We ran r2SCAN+U and HSE06 on Sr3Co2O5Cl2 (Imm2) and found that its largest shear thickness coupling k2 is 3.2 %, its largest clamped film e31f is 0.62 C/m² and its largest harvesting figure is 2.6 GPa.
We ran r2SCAN+SOC on Zn2Sn2SbP3 (C2) (remark: The undoped crystal's own electrons and holes change the coefficient by 10 μV/K or more up to 10¹⁸ per cm³ at 900 K, and the second set's often at heavier doping and lower temperature too. Those values hang on the gap, and on giving electrons and holes the same relaxation time. r2SCAN usually makes a gap too narrow. HSE06 gives these bands a gap of 1.00 eV) and found that its undoped Seebeck coefficient with scattering by density of states (600 K) is -517 μV/K and its undoped Seebeck coefficient with scattering by density of states (900 K) is -337 μV/K.
When CaLa5Zn4 (P4/mmm) is calculated with DFT-r2SCAN, the plasma frequency is 2.80 eV, the rms Fermi velocity is 3.16 ×10⁵ m/s, the resistivity times mean free path is 25.3 ×10⁻¹⁶ Ω m², the lowest plasma frequency is 0.91 eV, the highest plasma frequency is 3.36 eV and the resistivity times mean free path along best axis is 17.9 ×10⁻¹⁶ Ω m².
Measurements on PbO (P4/nmm) find a smallest direct gap of 2.84 eV (300 K, optical absorption). Measurements on PbO (phase not stated) find a band gap of 1.9 eV (298 K). We ran DFT-HSE06 on lead(II) oxide (PbO) (Pmn2₁) and found that its computed least direct gap is 2.85 eV, its computed band gap with spin-orbit coupling is 2.38 eV and its computed least direct gap with spin-orbit coupling is 2.64 eV.
We ran r2SCAN+SOC on VTi₂Ge (P4/mmm) and found that its orbital moments (spins along c, V) is -0.017 μB, its orbital moments (spins along a, Ti) is -0.004 μB and its orbital moments (spins along a, V) is -0.017 μB.
We ran DFT-HSE06 on the (102) surface plane of InBa₂O₃F (P4/nmm) (O-terminated, with In (out of InO), half a layer of Ba, O, O (out of InO) and F beneath, from the bulk band edges) and found that its surface electron affinity is 0.56 eV.
When Sn₈AuNi (C222) is calculated with DFT-PBEsol, the elastic Debye temperature is 203.1 K.
We ran r2SCAN+U on FeZnCa₂Si₄O₁₂ (C2) and found that its net magnetic moment is 0.00 μB per atom.
We ran r2SCAN+rVV10 on a Bi (0001) [R-3m]/Fe (111) [Im-3m] stack and found that its work of separation is 1.92 J/m², its shortest distance across is 2.68 Å and its contact potential is 0.501 eV.
We ran r2SCAN with HSE06 band edges on the Mg self-interstitial (Mgᵢ) in inverse spinel magnesium gallate (Imma) (in the growth that favours it most) (remark: further charges may be stable) and found that its formation energy with Fermi level at valence band top (charge +2) is -3.04 eV.
When SnGeO₃ (R-3) is calculated with r2SCAN+rVV10 and r2SCAN, the electron Frohlich coupling is 1.84, the electron polaron binding is 131 meV, the electron polaron mass is 1.4 m_e, the hole Frohlich coupling is 1.27, the hole polaron binding is 91 meV and the hole polaron mass is 0.65 m_e.
We ran DFT-r2SCAN on the (021) surface plane of CrB-type PtZr (Pt-terminated, with Zr beneath) and found that its work function is 3.70 eV.